{"formula": "Al2AsSb", "sg": "P-4m2", "case": "-0.75% (001) biaxial strain", "xc": "DFT (LDA)", "hole effective mass (harmonic mean over directions) [m_e]": 0.180}
{"formula": "hexagonal close-packed Ti", "case": "-1.6% (0001) biaxial strain", "xc": "DFT-PBEsol", "lowest ω_opt(Γ) (< 0 if imaginary) [cm⁻¹]": 121.9, "phonon-induced electrical resistivity parallel to the basal plane at 300 K [micro-ohm cm]": 46.94, "300 K lattice-scattering resistivity along c [micro-ohm cm]": 41.33, "dimensionless electron–phonon coupling λ_el-ph": 0.536, "conduction-electron mean free path at 300 K [nm]": 2.910, "lab value": "unstrained Ti (P63/mmc): resistivity = 48 μΩ cm (single crystal, along c, 273 K); unstrained Ti (hcp, P63/mmc): electron–phonon coupling constant = 0.38; unstrained Ti (α, hexagonal close-packed, P63/mmc): resistivity = 45.35 μΩ cm (single crystal, in the basal plane, 298 K)"}
{"formula": "Zr5BeSn3", "sg": "P63/mcm", "xc": "DFT-PBEsol", "density [g/cc]": 7.51, "total density of states (TDOS) at E_F [per eV per atom]": 0.71}
{"formula": "Li3MoCl6", "sg": "R3m", "xc": "r²SCAN+D4", "density [g/cc]": 2.75, "energy relative to the most stable decomposition products [meV/atom]": 49}
{"formula": "CaIrSn3", "sg": "P3121", "xc": "DFT-PBE", "density [g/cc]": 7.97, "energy relative to the most stable decomposition products [meV/atom]": 137, "atomization energy per atom [eV atom⁻¹]": 4.09, "total density of states (TDOS) at E_F [per eV per atom]": 0.47}
{"formula": "NbC2", "sg": "P6/mmm", "xc": "DFT (r2SCAN)", "average DOS within approximately ±0.2 eV of the Fermi level [states/eV per atom]": 0.435, "average Fermi velocity [10⁵ m/s]": 8.414}
{"formula": "FeIrBr6", "sg": "P-31c", "xc": "a test of r²SCAN+U+rVV10's magnetic order (no splitting calculated)", "average altermagnetic splitting ⟨ΔE⟩ from HSE06 [eV]": 0.000}
{"formula": "Ge2H6BrCl", "sg": "Cm", "xc": "r²SCAN+D4", "density [g/cc]": 2.62, "energy relative to the most stable decomposition products [meV/atom]": 45}
{"formula": "RbAu(IO3)4", "sg": "P1", "xc": "DFT (r2SCAN)", "ΔE_f [eV atom⁻¹]": -0.45}
{"formula": "ZnTe", "case": "-1% (110) biaxial strain", "xc": "DFT-PBEsol", "bulk modulus B_0 [GPa]": 55, "lab value": "unstrained ZnTe (zincblende, F-43m): bulk modulus = 51 GPa"}
{"formula": "CuAlTe2", "sg": "P-4m2", "xc": "r²SCAN+rVV10", "density [g/cc]": 5.31, "energy relative to the most stable decomposition products [meV/atom]": 8, "atomization energy per atom [eV atom⁻¹]": 3.61, "lab value": "CuAlTe2 (chalcopyrite, I-42d): density = 5.5 g/cm³"}
{"formula": "LaCuTeSe", "sg": "P3m1", "xc": "DFT (r2SCAN)", "density [g/cc]": 6.00, "atomization energy per atom [eV atom⁻¹]": 4.49}
{"formula": "Ga5AlP6", "sg": "P3m1", "xc": "DFT-PBE", "calculated energy gap [eV]": 1.61}
{"formula": "antiperovskite Sc3InN", "sg": "Pm-3m", "xc": "DFT (r2SCAN)", "average DOS within approximately ±0.2 eV of the Fermi level [states/eV per atom]": 0.473, "ħω_p (directional average) [eV]": 2.953, "ρ_0λ averaged over transport directions [10⁻¹⁶ Ω m²]": 20.03}
{"formula": "La2CF", "sg": "R-3m", "xc": "DFT (r2SCAN)", "ΔE_f [eV atom⁻¹]": -1.67}
{"formula": "colquiriite-type LiCaFeF6", "xc": "r²SCAN+U", "remark": "the magnetic order is undecided", "maximum magnetic moment on an individual atom [μ_B]": 4.10, "saturation magnetization [T]": 0.00, "min(E_non-FM) − E_FM [meV per magnetic atom]": 0.0}